Computed values

At the r2SCAN+rVV10 level, tetragonal LaPSeS₃ [I4₁cd, No. 110] shows a largest Brillouin scattering figure of merit n⁷p²/ρv of 1378 10⁻⁹ m² s/kg, an orientation-averaged dn/dp of 28.96 10⁻³ per GPa, a largest stress-optical coefficient of 20.6 per TPa and a maximum acousto-optic figure of merit M2 for longitudinal waves of 49.18 10⁻¹⁵ s³/kg.

According to r2SCAN, MgZn12 [I4/mmm] has a volumetric mass density of 6.89 g/cm^3, an energy relative to competing phases of 36 meV atom⁻¹, an atomisation energy per atom of 1.50 eV/atom and a DOS at the Fermi level of 0.25 per eV per atom.

At the Stillinger-Weber (force field) level, tetragonal ordered Cd₀.₅Zn₀.₅Te [P-4m2, No. 115] shows an average volume per atom of 31.1 A^3/atom.

At the r2SCAN+D3(BJ) level, orthorhombic ordered AuBr₀.₂₅Cl₀.₇₅ [Imm2, No. 44] shows a theoretical band gap Eg of 1.92 eV.

According to r2SCAN, hexagonal Na₂O₂ [P-62m, No. 189] has an ε∞ of 2.36, a lowest zone-center optical phonon frequency of 163 1/cm, a top of the phonon spectrum at Γ with the LO–TO correction applied of 861 1/cm and a mean wavenumber of the polar vibrational modes of 250 1/cm.

At the PBE level, Nb2HfCN2 [I4/mmm] shows an E_form of -1.05 eV/atom.

According to MS2, MgZnTe2 [P-4m2] (-0.5% biaxial strain in the (001) plane) has a directional harmonic mean hole mass ⟨1/mh*⟩⁻¹ of 0.324 m_0.

According to r2SCAN, triclinic NiCuBa₂N₂ [P-1, No. 2] has a net magnetic moment μ of 0.05 Bohr magnetons per atom.

At the r2SCAN+D4 level, monoclinic CuHS [P2/c, No. 13] shows a net magnetic moment μ of 0.00 Bohr magnetons per atom.

At the HSE06 level, tetragonal ZnBaRaN₂ [P4/mmm, No. 123] shows a theoretical band gap Eg of 1.10 eV.

At the r2SCAN+rVV10 level, Ba2RhPdI [P-6m2] shows a net magnetic moment μ of 0.00 Bohr magnetons per atom.

According to PBE, tetragonal NbHfN [P4/nmm, No. 129] (with the lattice vectors of TaNbN) has a density of states N(E) averaged over approximately EF ± 0.2 eV of 0.681 states/eV per atom.

According to PET-OMAD-S+D3(BJ) (machine-learned potential), a two-dimensional structure of rhombohedral ordered In₀.₅Ga₀.₅S₀.₅Se₀.₅ [R3m, No. 160] (3-layer slab) has a cleaving energy of 0.47 J/m2.

At the HSE06 level, orthorhombic AlYF₆ [Imma, No. 74] shows a theoretical minimum direct band gap of 9.74 eV.

At the r2SCAN level, PtAu7In2 [Pm] shows an E_form of -0.15 eV/atom.

At the r2SCAN level, tetragonal BiCeLa [I4/mmm, No. 139] shows a largest atomic magnetic moment of 1.33 Bohr magnetons, a magnetisation μ0M of 0.14 T, an absolute value of the spin polarization at EF of 10 % and a lowest energy among non-FM spin configurations, referenced to FM of 5 meV per magnetic atom.

According to rev-vdW-DF2, O3-ScNaO₂ has an average volume per atom of 11.7 A^3/atom. When ScNaO2 (R-3m) is measured, the volume is 11.77 Å³/atom (diffraction).

According to PBEsol, trigonal Ca₃Sb₂ [P-3m1, No. 164] has an average volume per atom of 32.0 A^3/atom.

According to PBE, the (010) surface of HfVO4 [Cmmm] (13.3 Å film) has a specific surface energy of 0.52 J/m2.

At the HSE06 level, CsCuZn2Se3 [P42/mmc] shows a net magnetic moment μ of 0.00 Bohr magnetons per atom.

According to r2SCAN+rVV10 with independent particles and HSE06's gap, at long wavelengths, CsK2Cu3As2 [R-3m] has a zero-frequency birefringence at the independent-particle level of 0.127 and a static refractive index in the independent-particle approximation of 2.63.

According to PBE, Ir (sheared by +2.25% between the [001] and [110] axes) has a density of states N(E) averaged over approximately EF ± 0.2 eV of 0.962 states/eV per atom, an average electron speed at the Fermi level of 7.532 10⁵ m/s, a direction-averaged Drude plasma frequency of 10.40 eV, a product of resistivity and electron mean free path, averaged over directions of 3.728 10⁻¹⁶ Ω m², an E(ε) − E(0) of 5.968 meV atom⁻¹ and a shear stress τ of 5.891 GPa. Experimentally, Ir (Fm-3m) has a product of resistivity and mean free path of 3.8 10⁻¹⁶ Ω m² (film, 295 K, by Fuchs' model, Fuchs-Sondheimer fit of resistivity against thickness).

According to PBEsol, rock-salt HfC (at 12 gigapascals) has a Poisson's ratio (Hill) of 0.213, a polycrystalline P-wave velocity of 6.594 km/s, a polycrystalline shear wave velocity of 3.980 km/s and a Debye characteristic temperature from elastic data of 577.1 K. In the lab, HfC (Fm-3m) at ambient pressure shows a Poisson's ratio of 0.18 (298 K). In the lab, HfC (NaCl type, Fm-3m) at ambient pressure shows a Debye temperature of 461 K (298 K, diffraction, X-ray Debye-Waller factors).

At the optB88-vdW level, rhombohedral ordered Ge₀.₅Si₀.₅C [R3m, No. 160] (biaxially strained by +1% in the (0001) plane) shows an average volume per atom of 12.2 A^3/atom.

According to PBEsol, trigonal ordered PbHgS₁.₅Se₀.₅ [P3m1, No. 156] (at 4.5 gigapascals) has a directional harmonic mean hole mass ⟨1/mh*⟩⁻¹ of 0.232 m_0.

According to HSE06, rhombohedral ScLi₂RbF₆ [R3m, No. 160] has a theoretical band gap Eg of 9.01 eV.

At the PBEsol level, rhombohedral InScO₃ [R3c, No. 161] (under biaxial strain of +1% in the (10-10) plane, other dimensions fixed) shows a lowest q = 0 optical phonon frequency ν_opt (minus sign if imaginary) of 134.8 1/cm.

At the r2SCAN+rVV10 level, NaSc4Se5 [I4/m] shows an energy width ΔE of the transparent range above the lowest plasmon resonance of 0.00 eV, a hyperbolic bandwidth of 0.00 eV, a C* of 28, a lightness index L* of 35, a color coordinate a* of 21 and a CIE b* of -18.

At the PET-MAD-S 1.6 (machine-learned potential) level, trigonal HfTiCP [P3m1, No. 156] shows a lowest q = 0 optical phonon frequency ν_opt (minus sign if imaginary) of 179.7 1/cm.

According to r2SCAN+U, monoclinic CoLi₂SiO₄ [Pc, No. 7] has an E_form of -2.45 eV/atom.

At the r2SCAN+rVV10 level, trigonal PrLi₂Sb₂ [P-3m1, No. 164] shows a volumetric mass density of 4.91 g/cm^3, an energy relative to competing phases of 149 meV atom⁻¹ and a DOS at the Fermi level of 0.55 per eV per atom.

At the PET-OMAD-S (machine-learned potential) level, tetragonal Ru₃NbTa₂ [P4/mmm, No. 123] shows an E_form of -0.27 eV/atom.